Ca(MnSb)2 (P-3m1, 5 atoms per cell, single crystal, single-crystal XRD) | experimental | cell volume 133.5 Å³, or 26.70 Å³ per atom
CeCu5Au (Pnma, 28 atoms per cell, diffraction) | experimental | cell volume 434.8 Å³, or 15.53 Å³ per atom
Ti3AlC (perovskite, Pm-3m, Z = 1) | experimental | cell volume 71.99 Å³, or 14.40 Å³ per atom
Ba2ZnWO6 (Fm-3m, 40 atoms per cell, diffraction) | experimental | cell volume 535 Å³, or 13.37 Å³ per atom
Mo2FeB2 (P4/mbm, Z = 2, powder XRD) | experimental | cell volume 105.5 Å³, or 10.55 Å³ per atom
TbOs2Si2 (I4/mmm, 10 atoms per cell) | experimental | cell volume 166.2 Å³, or 16.62 Å³ per atom
Cu12As4S13 (tetrahedrite, I-43m, 58 atoms per cell, 298 K, X-ray diffraction) | experimental | cell volume 1058 Å³, or 18.24 Å³ per atom
RbCaCO3F (P-62m, 21 atoms per cell, 293 K, diffraction) | experimental | cell volume 325.8 Å³, or 15.51 Å³ per atom
NaGe2N3 (Cmc21, Z = 4, powder, time-of-flight neutron diffraction) | experimental | cell volume 292.2 Å³, or 12.18 Å³ per atom
CuMnSb (cubic fluorite-like, F-43m, 12 atoms per cell) | experimental | cell volume 223.2 Å³, or 18.60 Å³ per atom
Cd(InTe2)2 (alloy, I-42m, 14 atoms per cell, diffraction) | experimental | cell volume 484.6 Å³, or 34.61 Å³ per atom
Zn2SiO4 (R-3, hexagonal axes, 126 atoms per cell, diffraction) | experimental | cell volume 1569 Å³, or 12.46 Å³ per atom